GaAs (F-43m, 8 atoms per cell) | experimental | unit cell volume 175.6 Å³, or 21.95 Å³ per atom
Bi2Te3 (R-3m, hexagonal axes, Z = 3) | experimental | unit cell volume 507.9 Å³, or 33.86 Å³ per atom
ZnCr2S4 (cubic spinel, Fd-3m, Z = 8, powder, 300 K, X-ray diffraction) | experimental | unit cell volume 994.9 Å³, or 17.77 Å³ per atom
Au6Hg5 (hexagonal, P63/mcm, Z = 2, X-ray diffraction) | experimental | unit cell volume 434.5 Å³, or 19.75 Å³ per atom